| crystal | space group | theory | result | observed |
|---|---|---|---|---|
| strontium disilicide (SrSi2) | P-3m1, no. 164 | PET-OMAD-S (machine-learned potential) | average linear thermal expansion coefficient at room temperature 12.86 ppm/°C; Grüneisen γ(300 K) 1.191; isobaric heat capacity at room temperature 68.37 J/(mol K); S at 298.15 K 88.23 J/(mol K) | - |
| Ga2O3 | R3m | DFT (r2SCAN) | average linear thermal expansion coefficient at room temperature 7.065 ppm/°C; CTE perpendicular to c at room temperature 3.327 ppm/°C; linear thermal expansion coefficient parallel to the c axis at room temperature 14.54 ppm/°C; Grüneisen γ(300 K) 1.501; isobaric heat capacity at room temperature 93.70 J/(mol K); S at 298.15 K 87.50 J/(mol K) | Ga2O3 (C2/m): linear thermal expansion coefficient 7 10⁻⁶/K, linear thermal expansion coefficient 4.24 10⁻⁶/K (along c, 295 K, powder X-ray diffraction), heat capacity 92.1 J/(mol K) (298.15 K, evaluated compilation); Ga2O3 (β, C2/m): standard entropy 20.31 cal/(mol K) (298 K) |
| A15 Mo3Sn | Pm-3n | DFT (r2SCAN) | average linear thermal expansion coefficient at room temperature 6.485 ppm/°C; Grüneisen γ(300 K) 1.890; isobaric heat capacity at room temperature 95.88 J/(mol K); S at 298.15 K 122.20 J/(mol K) | - |
| hcp ruthenium (Ru) | - | DFT (r2SCAN) | average linear thermal expansion coefficient at room temperature 6.036 ppm/°C; CTE perpendicular to c at room temperature 5.619 ppm/°C; linear thermal expansion coefficient parallel to the c axis at room temperature 6.872 ppm/°C; Grüneisen γ(300 K) 2.130; isobaric heat capacity at room temperature 23.86 J/(mol K); S at 298.15 K 28.00 J/(mol K) | linear thermal expansion coefficient 6.4 10⁻⁶/K (polycrystal, 298 K, CRC Handbook value), linear thermal expansion coefficient 6.7 10⁻⁶/K (hcp, in the basal plane, 300 K), linear thermal expansion coefficient 8.8 10⁻⁶/K (hexagonal, along c, 323 K), heat capacity 23.3 J/(mol K) (cph, 273 K), standard entropy 28.9 J/(mol K) (hcp, 298 K) |